formula  symmetry  system  theory  remark  result  measured
ScNi4P2  P42/mnm  -  DFT (r2SCAN)  -  average Bader volume of Sc 10.1 Å3; average Bader volume of Ni 11.0 Å3; average Bader volume of P 15.1 Å3  -
barium tetratitanate  Pmmn  Cl on the O site, Wyckoff 4e, x = 0.25, y = 0.6, z = 0.94  r2SCAN with HSE06 band edges  further charges may be stable  number of unpaired electrons (q = +1) 0.00; number of unpaired electrons (q = 0) 1  -
SnCaS<sub>2</sub>  P2<sub>1</sub>/m  -  HSE06 + spin-orbit coupling  -  intrinsic electrical conductivity in the most conductive direction divided by the relaxation time at 600 K 0.0023 ×10¹⁸ per Ω m s; intrinsic electrical conductivity in the most conductive direction divided by the relaxation time at 900 K 0.055 ×10¹⁸ per Ω m s; undoped conductivity-to-relaxation-time ratio in the second most conductive principal direction at 600 K 0.0018 ×10¹⁸ per Ω m s; undoped conductivity-to-relaxation-time ratio in the second most conductive principal direction at 900 K 0.039 ×10¹⁸ per Ω m s; undoped electrical conductivity over relaxation time along the third principal axis at 600 K 0.00022 ×10¹⁸ per Ω m s; undoped electrical conductivity over relaxation time along the third principal axis at 900 K 0.0047 ×10¹⁸ per Ω m s  -
Cs2CdCrS4  Fddd  -  r2SCAN+rVV10  -  E<sub>hull</sub> 77 meV atom⁻¹; cohesive energy 3.44 eV/atom; D<sub>calc</sub> 3.74 g/cm³  -
thallium aluminum sulfate(01-14)  P-3m1  outermost layer 2 O, subsurface O  DFT (r2SCAN)  -  out-of-plane displacement of outer oxygen atoms (positive away from the slab centre) 0.52 Å  -
tetragonal AlGaAs<sub>2</sub>(100) [zincblende (110)]/orthorhombic LaRhO<sub>3</sub>(001)  -  -  r2SCAN+rVV10  -  interfacial work of separation 2.58 J m⁻²; shortest film–substrate distance 1.80 Å; potential step due to the interface dipole 0.963 eV  -
PtAuGa2  C2/m  -  DFT (r2SCAN)  -  electric field gradient V<sub>zz</sub> at Ga 4.40 ×10²¹ V/m²; electric field gradient asymmetry η at the gallium nucleus 0.13; size of the Ga NMR quadrupolar coupling C<sub>Q</sub> 18.2 MHz; highest nuclear quadrupole resonance frequency of gallium 9.13 MHz  -
TiAg<sub>2</sub>BaS<sub>4</sub>  I222  p-type carriers  HSE06 + spin-orbit coupling  -  thermopower S with 1e+18 carriers/cm³ at 600 K 464 μV/K; thermopower S with 1e+19 carriers/cm³ at 600 K 270 μV/K; thermopower S with 1e+20 carriers/cm³ at 600 K 106 μV/K  -
GaAl3N4  Pmn21  Al 2p3/2 core level  hybrid DFT (HSE06)  -  core-electron binding energy (CEBE) measured from the VB top 70.84 eV  -
CoLaTeO<sub>6</sub>  P312  -  r2SCAN and r2SCAN+U  -  refractive index n<sub>⊥</sub> for polarisation normal to c 2.167; index of refraction for c-polarized light 1.985  -
Hf2TeS6  C2/m  Cl on S's site, site 4i at 0.49 0 0.74, in the growth that favours it most  r2SCAN+rVV10 with HSE06 band edges  -  formation energy E<sub>f</sub> of the defect with charge +1 for a Fermi level at the top of the valence band -0.50 eV; formation energy E<sub>f</sub> of the defect with charge 0 for a Fermi level at the top of the valence band 1.00 eV; formation energy E<sub>f</sub> of the defect with charge -1 for a Fermi level at the top of the valence band 2.21 eV  -
CuLaSrS<sub>3</sub>  Pnma  at T = 600 K  DFT (r2SCAN)  -  wavenumber below which modes carry 50% of the heat in a polycrystal with 100 nm grains 52 cm⁻¹; wavenumber below which modes carry 90% of the heat in a polycrystal with 100 nm grains 105 cm⁻¹  -
AlGa<sub>4</sub>P<sub>3</sub>As<sub>2</sub>  R3m  under biaxial strain of +1.5% in the (10-10) plane  DFT (r2SCAN)  -  lattice constant c 48.72 Å; D<sub>calc</sub> 4.191 g/cm³; average distance from each atom to its closest neighbor 2.396 Å; shortest bond length from Ga to its first coordination sphere 2.383 Å; longest Ga bond length in the first coordination shell 2.479 Å; strain perpendicular to the (10-10) plane -0.817 %  -
Zr2PSe2  R-3m  -  r2SCAN+rVV10  -  spectral width of the indefinite-permittivity range 0.29 eV; avg. Im ε<sub>inter</sub> for λ from 800 to 2500 nm 8.0  -
SrHfVO5  #15  -  r2SCAN+U and HSE06  -  high-frequency dielectric constant 3.83; phonon contribution to the static permittivity 21.0; RI 1.96; Δn 0.086; reflectance R (hν < E<sub>g</sub>) 0.105; electronic polarisability 13.1 Å³ per formula unit  -
InRh<sub>2</sub>P  Pmmn  neutral In monovacancy, calculated in a cell of 32 atoms  DFT-PBEsol  -  density of states within about 0.4 eV of the Fermi energy 0.362 states/eV per atom  -
Pt2Ge3S2Se3  R3m  at 0.5 GPa  DFT-PBEsol  -  wavenumber of the lowest-lying optical phonon at the Brillouin zone centre (negative if imaginary) -47.82 cm⁻¹  -
Ba<sub>6</sub>Ge<sub>2</sub>ON  Fm-3m  -  r2SCAN+rVV10  -  barium 5p occupation number per atom 5.9; occupied Ba 5p band centre relative to E<sub>F</sub> -13.26 eV; germanium 4s occupation number per atom 1.8; occupied Ge 4s band centre relative to E<sub>F</sub> -6.76 eV; germanium 4p occupation number per atom 4.0; occupied Ge 4p band centre relative to E<sub>F</sub> -0.48 eV  -
Bi<sub>2</sub>Te<sub>2</sub>Se  P2<sub>1</sub>/m  -  r2SCAN + spin-orbit coupling  The undoped crystal's own electrons and holes change the coefficient by 10 μV/K or more up to 10¹⁹ per cm³ at 300 K, up to 10²⁰ at 600 K and up to 10²¹ at 900 K, and the second set's often at heavier doping and lower temperature too. Those values, of which some even have their sign reversed, hang on the gap, and on giving electrons and holes the same relaxation time. r2SCAN usually makes a gap too narrow. HSE06 gives these bands a gap of 0.17 eV  300 K conductivity-to-relaxation-time ratio (undoped) 0.61 ×10¹⁸ per Ω m s; 600 K conductivity-to-relaxation-time ratio (undoped) 4.2 ×10¹⁸ per Ω m s; 900 K conductivity-to-relaxation-time ratio (undoped) 10 ×10¹⁸ per Ω m s  -
Ga<sub>2</sub>AgHf  P4/mmm  -  DFT (r2SCAN)  -  shear modulus 56.4 GPa; modulus of elasticity 146 GPa; Poisson's coefficient ν 0.29; D<sub>calc</sub> 10.3 g/cm³; bulk modulus 119 GPa; universal anisotropy 0.25  -
NaCl-type GdSb(100)/cubic Y<sub>3</sub>Al<sub>5</sub>O<sub>12</sub>(100)  -  -  r2SCAN+rVV10  -  shortest film–substrate distance 2.12 Å; potential step due to the interface dipole 0.84 eV  -
tetradymite (Bi<sub>2</sub>Te<sub>2</sub>S)  -  -  vdW-DF-cx  -  energy per unit area required to peel a layer from the bulk 22.0 meV Å⁻²; ionisation energy of a free-standing layer 5.491 eV; areal magnetization of an isolated monolayer 0 μB per nm²; calculated minimum vertical gap of the isolated monolayer minus its band gap 0.26 eV; calculated ΔE<sub>g</sub> (free-standing 1L − bulk) 0.77 eV  -
rubidium titanyl arsenate  Pna2<sub>1</sub>  -  DFT-PBE  of the electrons alone, at long wavelengths  RI 1.95; Δn 0.100  refractive index = 1.8294 (at 633 nm, least principal value), size of the birefringence = 0.0782 (at 1064 nm)
MnSrSb<sub>2</sub>(101)  P4/nmm  film 12.2 angstroms in thickness  HSEsol  not the ground state  density of states within about 0.2 eV of the Fermi energy 0.171 states/eV per atom; spin polarization ratio near the Fermi energy 62.61 %; highest spin magnetic moment among all atomic sites 4.218 Bohr magnetons  -